In the gas phase, Re has an ionization potential of 756 kJ/mol as a free atom. The ionization potential of Au is 890 kJ/mol. The element Lr has an ionization potential of 479 kJ/mol. The measured ionization potential of Yb is 603 kJ/mol. The ionization potential of Tm is 597 kJ/mol. In the gas phase, Tl has an ionization potential of 589 kJ/mol as a free atom. Mg's ionization potential is 738 kJ/mol. The ionization potential of V is 651 kJ/mol. The ionization potential of Pr is 528 kJ/mol. For Am, the ionization potential is 576 kJ/mol.